HSE06 gives ZnIn2O2F4 (P42/mnm) a theoretical minimum direct energy gap of 3.63 eV.
HSE06 gives CaC2 (I4/mmm, No. 139) a volume of 16.0 Å3/atom. In experiments on CaC2 (P-1), the volume is 16.32 Å³/atom (diffraction).
r2SCAN+rVV10 predicts that a tetragonal ZnSnP2(100)/cubic GaP(100) junction, fit 2 (remark: not checked against measurements) has a valence band step from GaP to ZnSnP2 of 0.15 eV and a conduction band step from GaP to ZnSnP2 of -0.34 eV.
r2SCAN predicts that La2Co2O3Se2 (I4/mmm, No. 139) has an effective hole mass parallel to the ab plane of 13 m_0.
r2SCAN predicts that Li3EuMnN3 (R-3, No. 148) has a μ_0M of 0.91 T.
r2SCAN+rVV10 predicts that amorphous Si0.61B0.39O1.25N0.37 (remark: a learned potential made the glass) has a harmonic heat capacity at 100 K of 0.259 J/g·K, a harmonic heat capacity at 150 K of 0.413 J/g·K, a harmonic heat capacity at 200 K of 0.549 J/g·K, a harmonic heat capacity at 250 K of 0.668 J/g·K, a harmonic heat capacity at room temperature of 0.771 J/g·K and a harmonic heat capacity at 400 K of 0.933 J/g·K.
r2SCAN gives CaO2 (Immm) an elastic stiffness constant C44 of 37.6 GPa, an elastic stiffness constant C55 of 73.6 GPa and an elastic stiffness constant C66 of 13.7 GPa.
r2SCAN predicts that LaMg6Sn6 (Immm) has a (ρλ)_max (worst transport axis) of 36.2 ×10⁻¹⁶ Ω m².
r2SCAN predicts that InGa2N3 (P6_1, No. 169) has a theoretical density of 6.48 g/cc, a ΔE vs. competing phases of 29 meV per atom and a cohesion energy of 4.16 eV atom⁻¹.
r2SCAN predicts that Gd3Sc2Ga3O12 garnet has a theoretical density of 6.43 g/cc, a ΔE vs. competing phases of -32 meV per atom and a cohesion energy of 6.36 eV atom⁻¹. Experimentally, Gd3Sc2Ga3O12 (Ia-3d) has a density of 6.46 g/cm³ (garnet, single crystal).
r2SCAN predicts that KBa5Hf4OsTcO18 (P2/m, No. 10) has a B_0 of 173 GPa.
PBEsol+D3(BJ) gives the (100) surface of Cd5Se2Te3 (Imm2) (4.5 Å film) an E_vac − E_VBM of 5.62 eV.
r2SCAN+U predicts that Ba2FeOsO6 (R-3m, No. 166) has a volume of 13.7 Å3/atom.
r2SCAN+D3(BJ) predicts that Sb2Ga2SSe5 (P-3m1) (-0.5% uniaxial strain along [11-20]) has a near-Fermi-level density of states (DOS, window half-width ≈ 0.2 eV) of 0.132 states/eV per atom, an E(ε) − E(0) of 0.146 meV per atom and a uniaxial stress (tension positive) of -0.411 GPa.
r2SCAN gives Cs3RbTe2O8 (P-3m1, No. 164) a nearest-neighbour bond length d(Te–O) of 1.81 Å, a nearest-neighbour bond length d(Rb–O) of 2.79 Å and a nearest-neighbour bond length d(Cs–O) of 2.83 Å.
r2SCAN with HSE06 band edges gives Nb3Ga on top of BeTe(110) (remark: this method failed its lab check) an n-type barrier height of 1.84 eV and a p-type barrier height of 0.57 eV.
r2SCAN+rVV10 predicts that a wurtz-stannite Cu2MgSiS4(010)/tetragonal BaTe2(100) junction has an ideal work of separation of 0.46 J m-2, a minimum distance across the interface d_min of 2.54 Å and an interface dipole potential of 0.13 eV.
r2SCAN predicts that NiCu (C2/m, No. 12) (remark: metallic, and in good metals electrons carry most of the heat) has a K/G of 2.79, a longitudinal wave velocity of 5.51 km/s, a transverse speed of sound of 2.72 km/s, an average elastic wave velocity v_m of 3.05 km/s, a Θ_D of 409 K and a minimum phonon thermal conductivity of 1.2 W m-1 K-1.
r2SCAN+U predicts that Bi2CoSnO6 (P2_1/c, No. 14) has a principal EFG component V_zz at the Bi site of -11.4 ×10²¹ V/m², an EFG asymmetry parameter η at the Bi site of 0.89, a magnitude of C_Q(Bi) of 116 MHz, a highest ν_NQR(Bi) of 18.0 MHz, a principal EFG component V_zz at the Co site of 9.92 ×10²¹ V/m² and an EFG asymmetry parameter η at the Co site of 0.37.
HSE06 predicts that the (Ga(Si) + Ga(Si)) complex in diamond cubic Si (Fd-3m, No. 227) has a pairing energy (isolated defects minus complex) for Ga(Si)⁻ + Ga(Si)⁻ + 2 h⁺ ⇌ (Ga(Si)–Ga(Si))⁰ of 0.84 eV, a pairing energy (isolated defects minus complex) for Ga(Si)⁻ + Ga(Si)⁻ + h⁺ ⇌ (Ga(Si)–Ga(Si))⁻ of 0.29 eV and a pairing energy (isolated defects minus complex) for Ga(Si)⁻ + Ga(Si)⁻ ⇌ (Ga(Si)–Ga(Si))²⁻ of -0.60 eV.
r2SCAN+U predicts that Li2Tl3MoF9 (P-3m1, No. 164) has a formation energy from the elements of -2.55 eV atom⁻¹.
r2SCAN predicts that LaPtO3 (Pbcm, No. 57) has a mean net atomic charge of La from Bader analysis of 2.20 e, a mean net atomic charge of Pt from Bader analysis of 1.12 e and a mean net atomic charge of O from Bader analysis of -1.11 e.
HSE06 gives BaTl2 (Imma) a lowest zone-center optical phonon frequency (negative if imaginary) of 25.44 cm^-1.
r2SCAN predicts that Sr2Mg4Sn3Ge (P-4m2, No. 115) has a (ρλ)_max (worst transport axis) of 397 ×10⁻¹⁶ Ω m².